DFT results

compound	symmetry	case	functional	remark	result	measured
PtNi2Al3	#123	-	r2SCAN+SOC	-	density of states within about 0.2 eV of the Fermi level 0.371 states/eV per atom	-
HfTeO5	#15	-	DFT (r2SCAN)	without LO-TO splitting	highest zone-center phonon 894 cm⁻¹	-
Pd3Zn7	#12	-	DFT (r2SCAN)	-	elastic constant (C44) 68.8 GPa; elastic constant (C55) 24.3 GPa; elastic constant (C66) 65.5 GPa; elastic constant (C15) 20.7 GPa; elastic constant (C25) -0.4 GPa; elastic constant (C35) -21.4 GPa	-
LaPaC2	R-3m	(01-18) surface	DFT (r2SCAN)	-	work function 2.21 eV	-
film of ZrCl2(0001) on Sm2O2Te(101)	-	-	r2SCAN+rVV10	-	work of separation 0.35 J/m²; shortest distance across 3.04 Å; interface dipole 0.43 eV	-
Sn3SiGe4	Cm	+3% uniaxial strain along [001], other dimensions held	PET-OMat-S (machine-learned potential)	without LO-TO splitting	highest zone-center phonon 314 cm⁻¹	-
Hf4MnCo3	#229	-	r2SCAN+rVV10	-	bulk modulus 162 GPa	-
Mg5Au3In	#193	-	DFT (r2SCAN)	-	resistivity times mean free path along worst axis 16.4 ×10⁻¹⁶ Ω m²	-
In5Bi2	#12	-	r2SCAN+rVV10	-	resistivity times mean free path along worst axis 18.4 ×10⁻¹⁶ Ω m²	-
NaTa3N5	#63	-	DFT (r2SCAN)	-	volume 11.8 Å³ per atom	volume 11.69 Å³/atom (diffraction)
IrCu2Ga8	#12	-	DFT (r2SCAN)	-	reflectance (450 nm) 67 %; reflectance (550 nm) 67 %; reflectance (633 nm) 67 %; reflectance (650 nm) 67 %	-
BeP2N4	R-3	-	DFT (r2SCAN)	-	computed least direct gap 5.00 eV	-
La5As4Br	#87	-	r2SCAN+rVV10	-	permittivity at 633 nm (ε1) 9.2; permittivity at 633 nm (ε2) 3.6	-
HfZrN2	#123	-	DFT (r2SCAN)	-	density 10.47 g/cm³; energy above competing phases 63 meV/atom; cohesive energy 7.34 eV/atom; states at Fermi level 0.31 per eV per atom	-
Rh2CuB	#63	-	DFT (r2SCAN)	-	elastic constant (C44) 103 GPa; elastic constant (C55) 77.1 GPa; elastic constant (C66) 112 GPa	-
Sr2CaBN3	P4/mmm	-	r2SCAN + SOC	-	undoped Seebeck coefficient (900 K) -298 μV/K	-
BaRhS2	#63	-	r2SCAN+rVV10	-	field gradient Vzz (S) -8.77 ×10²¹ V/m²; field gradient's asymmetry (S) 0.06; quadrupole coupling size (S) 14.7 MHz; highest NQR line (S) 7.36 MHz	-
CaBiTaO5	P21/c	-	r2SCANh	-	computed least direct gap 3.97 eV; computed band gap with spin-orbit coupling 3.11 eV; density 7.88 g/cm³; energy above competing phases 53 meV/atom	-
MgW2CoP4	#166	-	r2SCAN+rVV10	-	volume 14.6 Å³ per atom	-
AgCuHgGeTe4	#82	sodium-on-mercury substitution, 1 in 5	hybrid DFT (HSE06)	-	computed widest gap near the Fermi level 0.465 eV; computed gap between filled and empty levels 0.000 eV	-
Bi3Mn2Sb3O14	#166	-	r2SCAN+U	-	elastic constant (C11) 277 GPa; elastic constant (C12) 109 GPa; elastic constant (C13) 120 GPa; elastic constant (C33) 248 GPa; elastic constant (C44) 85.4 GPa; elastic constant (C14) 4.7 GPa	-
ScAlCl6	R3	-	hybrid DFT (HSE06)	-	computed widest gap near the Fermi level 5.273 eV; computed gap between filled and empty levels 5.273 eV	-
Ti2GaO	R3m	-	TM	doubtful: the cell isn't fully relaxed	formation energy -1.57 eV per atom	-
Cs2Pb(OH)6	#148	-	DFT (r2SCAN)	-	computed band gap 2.86 eV	-
ScZrSi2Bi2	#99	-	HISS	-	bulk modulus 87 GPa	-
SrSn3Te4	#6	-	r2SCAN+rVV10	-	formation energy -0.70 eV per atom	-
Rb2Na2CmO4	#12	-	DFT (r2SCAN)	-	computed least direct gap 0.51 eV	-
β-SeO2	-	-	r2SCAN and r2SCAN+rVV10	signs depend on the cell's orientation	electrons' part of the Pockels coefficient (r33) 2.71 pm/V; electrons' part of the Pockels coefficient (r51) 1.49 pm/V; electrons' part of the Pockels coefficient (r13) 1.09 pm/V; electrons' part of the Pockels coefficient (r42) 0.27 pm/V; electrons' part of the Pockels coefficient (r23) 0.24 pm/V	-
Ag2GeTe3	#36	-	HSE06 + SOC	-	undoped Seebeck coefficient (c, 300 K) -395 μV/K; undoped Seebeck coefficient (c, 600 K) -140 μV/K; undoped Seebeck coefficient (c, 900 K) 11 μV/K	-
BaEuH2Br2	#99	-	DFT (r2SCAN)	-	electrons per atom (filled shells, Ba 5p) 5.9; band centre from the valence band top (filled shells, Ba 5p) -14.17 eV; electrons per atom (filled shells, Eu 5d) 1.2; electrons per atom (filled shells, Eu 4f) 7.0; band centre from the valence band top (filled shells, Eu 4f) -0.05 eV; electrons per atom (filled shells, H 1s) 1.4	-
Cu(111) on a fluorite-type ThO2(111) substrate	-	-	r2SCAN+rVV10	this method failed a lab check: a work of adhesion's change between two substrates	work of separation 1.00 J/m²; work of adhesion (at most twice the metal's surface energy) 1.00 J/m²; contact angle 118 degrees	-
melt-quenched amorphous Si0.59Al0.36P0.05Ox	-	-	r2SCAN+rVV10	a learned potential made the glass	density 2.430 g/cm³; Young's modulus 75.054 GPa; mean coordination of the cations 4.058; mean bond length 1.673 Å; formation energy -2.973 eV/atom	-